Calculated properties

| Crystal | Space group | Case | Functional | Result | expt. |
|---|---|---|---|---|---|
| erbium chloride (ErCl$_3$) | C2/m | for T = 300 K | r2SCAN+rVV10 | κ$_{ph}$ ∥ a 1.6 W/(m·K); lattice thermal conductivity along [010] 1.5 W/(m·K); phonon thermal conductivity parallel to c 0.67 W/(m·K) | - |
| gadolinium lutetium sulfide (GdLu$_3$S$_6$) | P2$_1$/m | for T = 300 K | r2SCAN | κ$_{ph}$ ∥ a 2.2 W/(m·K); lattice thermal conductivity along [010] 4.3 W/(m·K); phonon thermal conductivity parallel to c 3.1 W/(m·K) | - |
| Zr2Ru3Sb2 | R3m | at 300 K | r2SCAN | κ$_{ph}$ ∥ a 12 W/(m·K); lattice thermal conductivity along [010] 12 W/(m·K); phonon thermal conductivity parallel to c 10 W/(m·K) | - |
| lanthanum cobalt platinum oxide (La$_2$CoPtO$_6$) | P2$_1$/c | for T = 300 K | r2SCAN+U | κ$_{ph}$ ∥ a 4.9 W/(m·K); lattice thermal conductivity along [010] 4.1 W/(m·K); phonon thermal conductivity parallel to c 4.8 W/(m·K) | - |
| Mg$_2$(BO$_3$)F | Pnma | for T = 300 K | r2SCAN | κ$_{ph}$ ∥ a 8.4 W/(m·K); lattice thermal conductivity along [010] 13 W/(m·K); phonon thermal conductivity parallel to c 7.4 W/(m·K) | - |
| LiPbP$_3$O$_9$ | P-1 | for T = 300 K | r2SCAN | κ$_{lat}$ 1.3 W/(m·K); lattice contribution to thermal conductivity in the isotopically pure limit 1.3 W/(m·K); κ$_{lat}$ (grain size 100 nm) 1.2 W/(m·K); volumetric heat capacity at constant volume 2.13 MJ/(m³ K) | - |
| SmOF | Pnma | at 300 K | r2SCAN | κ$_{lat}$ 2.2 W/(m·K); lattice contribution to thermal conductivity in the isotopically pure limit 2.2 W/(m·K); κ$_{lat}$ (grain size 100 nm) 1.9 W/(m·K); lattice thermal diffusivity (D$_{lat}$) 0.84 mm²/s; volumetric heat capacity at constant volume 2.65 MJ/(m³ K); heat-capacity-weighted anharmonic phonon linewidth as a percentage of frequency 4.1 | - |
| calcium indium arsenide (CaIn$_2$As$_2$) | R-3m | for T = 600 K | r2SCAN+rVV10 | κ$_{ph}$ ∥ a 2.7 W/(m·K); lattice thermal conductivity along [010] 2.7 W/(m·K); phonon thermal conductivity parallel to c 2.5 W/(m·K) | - |
| calcium tungsten oxide (Ca$_3$WO$_6$) | P2$_1$/c | for T = 300 K | r2SCAN | κ$_{ph}$ ∥ a 2.5 W/(m·K); lattice thermal conductivity along [010] 2.6 W/(m·K); phonon thermal conductivity parallel to c 2.5 W/(m·K) | - |
| quartz-type GeO$_2$ | - | for T = 300 K | r2SCAN | κ$_{ph}$ ∥ a 5.2 W/(m·K); lattice thermal conductivity along [010] 5.2 W/(m·K); phonon thermal conductivity parallel to c 11 W/(m·K) | GeO2 (P42/mnm): thermal conductivity = 52.9 W/(m K) (film, 1100 nm, along c, 300 K, time-domain thermoreflectance) |
| rubidium iron sulfide (RbFeS$_2$) | C2/c | for T = 300 K | r2SCAN+rVV10 | κ$_{ph}$ ∥ a 1.5 W/(m·K); lattice thermal conductivity along [010] 0.82 W/(m·K); phonon thermal conductivity parallel to c 4.2 W/(m·K) | - |
| lithium gallium selenide (LiGaSe$_2$) | Pna2$_1$ | for T = 300 K | r2SCAN | κ$_{ph}$ ∥ a 7.5 W/(m·K); lattice thermal conductivity along [010] 7.1 W/(m·K); phonon thermal conductivity parallel to c 8.5 W/(m·K) | - |